Computed values

1. Ti2RuZn (space group P4/mmm): HSE formation energy -0.56 eV/atom
2. Rb3LiCa2F9 (space group P-3m1): r²SCAN formation energy -3.25 eV/atom
3. Li3Ti2V2O8 (space group C2/m): r2SCAN+U formation energy -2.72 eV/atom
4. BaTi4O9 (BT4) (space group Pmmn): r²SCAN formation energy -3.39 eV/atom
5. ZnS (zinc(II) sulfide) (space group P3m1): LAK (remark: doubtful: it includes the strain energy of another functional's geometry) formation energy -1.12 eV/atom [measured: ZnS (F-43m): formation enthalpy -206.1 kJ/mol]
6. EuNi2P2 (space group I4/mmm): r²SCAN formation energy -0.97 eV/atom
7. CaAu3BiF2 (space group P-4m2): r²SCAN formation energy -1.60 eV/atom
8. Mg5In4Ga2 (space group Pbam): r²SCAN formation energy -0.11 eV/atom
9. K4Cu4Se3S (space group Imm2): r²SCAN formation energy -0.82 eV/atom
10. AuAsCO (space group P2_1/m): DFT-LDA formation energy 0.02 eV/atom
11. Yb3Ge5 (space group P-62m): r²SCAN formation energy -0.66 eV/atom
12. In4Se3S (space group Pm), sheet, 1 layer: rVV10 formation energy -0.44 eV/atom
13. Zr4Cu (space group I4/mmm): DFT-LDA (remark: doubtful: it includes the strain energy of another functional's geometry) formation energy -0.05 eV/atom
14. RhSn2 (space group Fm-3m): r²SCAN formation energy -0.41 eV/atom
15. FrV2Cl8 (space group C2/m): r2SCAN+U+rVV10 formation energy -1.47 eV/atom
16. Ag3(PF6)F2 (space group C222): r2SCAN+rVV10 formation energy -1.93 eV/atom